compound	symmetry	system	functional	remark	result	observed
InGa₂Al₃P₆	P4̄m2	under 1 GPa pressure	PBEsol+D3	-	average volume per atom 20.7 Å³/atom	-
CdCoNiPb	F4̄3m	lattice fixed to that of CdRhNiPb	DFT-LDA	-	total magnetic moment per atom 0.25 μ_B/atom	-
Y₂FeIn₃	P6₃/mmc	-	r2SCAN meta-GGA	-	total magnetic moment per atom 0.00 μ_B/atom	-
CGT (CrGeTe₃)	R3̄	-	r2SCAN+rVV10	-	average volume per atom 28.3 Å³/atom	volume = 27.36 Å³/atom (270 K, diffraction)
AgZnAsO₄	I4̄	lithium dopant on a zinc site (LiZn)	HSE06 hybrid DFT	further charges may be stable	charge-state transition level (0/-1) referenced to the VBM 0.72 eV; charge-state transition level (0/-1) under the CBM 2.09 eV	-
P3121 BiPO4(10-10) on I-42d CuGaS2(101)	-	-	r2SCAN+rVV10	-	shortest interatomic distance across the interface 1.85 Å	-
CdZnSe₂	P4̄m2	-	r2SCAN meta-GGA	-	D_calc 5.44 g/cc; energy above the convex hull of competing phases 15 meV/atom; cohesive energy (E_coh) 2.69 eV per atom	-
ScAl(BO3)2	R-3	at 300 K	r2SCAN meta-GGA	-	lattice contribution to the thermal conductivity 22 W/m·K; lattice thermal conductivity κl in the absence of isotopic disorder 22 W/m·K; phonon thermal conductivity for a grain size of 100 nm 14 W/m·K; lattice component of thermal diffusivity 7.9 mm²/s; volumetric heat capacity at constant volume 2.75 MJ/(m³ K); heat-capacity-weighted anharmonic phonon linewidth as a percentage of frequency 0.83	-
C₁₆H₆S₆	P2₁/c	-	r2SCAN+rVV10	-	formation energy per atom 0.17 eV per atom	-
Y₂Pt₉Ga	P4/mmm	-	r2SCAN meta-GGA	-	Pt–Ga nearest-neighbor distance 2.74 Å; Pt–Pt nearest-neighbor distance 2.74 Å; Y–Pt nearest-neighbor distance 2.87 Å	-
CdZn₄Te₅	P3m1	silver dopant on a cadmium site (AgCd)	r2SCAN+rVV10, against HSE06's band edges	with a trapped carrier that spread in a larger cell	acceptor ionization energy 0.56 eV; deepest defect transition level, from the nearer of the VBM and CBM 0.56 eV	-
La₂Co₂Al	Cmmm	-	r2SCAN meta-GGA	-	magnitude of the Co quadrupole coupling constant 35.2 MHz; highest zero-field quadrupole resonance frequency of the Co nuclei 7.43 MHz; EFG Vzz (Al) -1.43 ×10²¹ V/m²; asymmetry parameter η of the Al EFG tensor 0.82; magnitude of the Al quadrupole coupling constant 5.06 MHz; highest zero-field quadrupole resonance frequency of the Al nuclei 1.38 MHz	-
V₂IrPd₅	Amm2	-	r2SCAN meta-GGA	-	computed E_gap 0.00 eV	-
rock-salt hafnium mononitride	-	Co in dilute solid solution	r2SCAN meta-GGA	it replaces Hf	enthalpy of solution at saturation 1.95 eV; solute relaxation volume -2.4 Å³ per solute atom; impurity magnetic moment 2.0 Bohr magnetons	-
Fm-3m Al(110) on Immm Sr2PdO3(001)	-	-	r2SCAN+rVV10 with HSE06 band edges	this method failed a lab check: a barrier's change between two metals on one substrate	electron injection barrier 0.350 eV; hole injection barrier 1.68 eV	-
LaAlSe₂	Cm	under 3 GPa pressure	GW (G0W0 from r2SCAN)	-	median energy of optical transitions 4.766 eV	-
B2 IrAl	Pm-3m	-	r2SCAN meta-GGA	-	D_calc 13.60 g/cc; energy above the convex hull of competing phases -131 meV/atom; cohesive energy (E_coh) 6.39 eV per atom; N(EF) 0.18 per eV per atom	density = 13.709 g/cm³ (X-ray)
Na₂PtSe₂	Cmc2₁	iron dopant on a platinum site (FePt)	r2SCAN with HSE06 band edges	-	zero-phonon transition energy for electron capture by the q = +1 defect 1.34 eV; Franck–Condon relaxation energy on electron trapping by the +1 charge state 0.39 eV; ⟨ħω⟩ (e⁻ capture, initial q = +1) 22 meV; HR factor S, lower limit (e⁻ capture, charge state +1) 17.4; classical electron capture barrier ΔEb (initial charge +1) 0.58 eV; free-to-bound emission peak (radiative electron capture, initial q = +1) 0.95 eV	-
indium(I) selenide (In₂Se)	P3̄m1	-	r2SCAN+rVV10	-	density of states at the Fermi energy 0.29 per eV per atom	-
Ca3Pd2Sn3	C2/m	(010) surface, 6.9 Å film	HSE12s	-	electronic DOS in a window of about ±0.2 eV centered on the Fermi energy 0.457 states/eV per atom	-
Mg₂SiSe₄(011) surface	Pnma	terminated by half a plane of MgSe₂ over Mg	r2SCAN meta-GGA	-	height of occupied surface states above the valence-band maximum (VBM) 0.15 eV; energy separation of unfilled surface states below the conduction-band bottom 0.60 eV; isotropic surface stress f (tensile positive) 0.0 N/m	-
N in place of C at the interface of TiC(111) on 4H-SiC(0001)	-	3.05×10¹⁴ per cm²	r2SCAN meta-GGA	a lone dopant may differ; an idealized interface; this method failed its lab check on Si and Ge	relative energy of the dopant on a bulk-like C site in 4H-SiC, referenced to the main interface site 2.26 eV; substitutional impurity energy on the C site in the sixth atomic layer of 4H-SiC, relative to the main interface site 2.01 eV; relative energy of the dopant substituting for C in the fourth 4H-SiC atomic layer, referenced to the main interface site 1.67 eV; ΔE(X_C, layer 2 of 4H-SiC), referenced to the main interface site 1.16 eV; E_rel (C site, TiC atomic layer 2, main interface site = 0) 0.00 eV; substitutional impurity energy on the carbon site in the bulk region of TiC, referenced to the principal interface site -0.20 eV	-
chalcopyrite copper gallium telluride	-	magnesium dopant on a gallium site (MgGa)	r2SCAN+rVV10 with HSE06 band edges	-	charge-state transition level (0/-1) referenced to the VBM 0.03 eV	-
LiVPtZn	F4̄3m	-	DFT-LDA	-	minimum optical phonon frequency ω_min at the Γ point (imaginary modes negative) 195.4 cm⁻¹	-
rubidium chlorochromate (RbCrO₃Cl)	P2₁/c	-	r2SCAN meta-GGA	-	second-order elastic constant C44 7.4 GPa; second-order elastic constant C55 6.0 GPa; second-order elastic constant C66 7.4 GPa; second-order elastic constant C15 2.4 GPa; second-order elastic constant C25 0.2 GPa; second-order elastic constant C35 0.6 GPa	-
Ba₂MoF₈	C2/m	-	HSE06 hybrid DFT	-	computed direct band gap 2.31 eV	-
SrMoSbO6	P-31c	-	r2SCAN+U	-	energy above the convex hull 89 meV/atom; D_calc 5.13 g/cc; heat of formation with spin-orbit effects included -2.230 eV per atom	-
monoclinic perovskite bismuth scandate	-	scandium antisite on the bismuth site (ScBi), under the most favorable growth conditions for the defect	r2SCAN with HSE06 band edges	further charges may be stable	E_form (EF at midgap) 1.25 eV	-
film of PtGe on AlGaN₂(0001)	-	-	r2SCAN meta-GGA	-	specific interfacial energy 1.42 J/m^2	-
K₂WF₆	C2/m	-	HSE06 hybrid DFT	-	computed E_gap 2.15 eV	-
YNiGaGe₂	Cmmm	-	r2SCAN meta-GGA	-	formation energy per atom -0.60 eV per atom	-
Ba₃BPS₇	Pnma	neutral boron monovacancy (VB), B-rich chemical potentials	r2SCAN+rVV10	-	unrelaxed defect formation energy 4.70 eV; total magnetic moment change ΔM 1 Bohr magnetons	-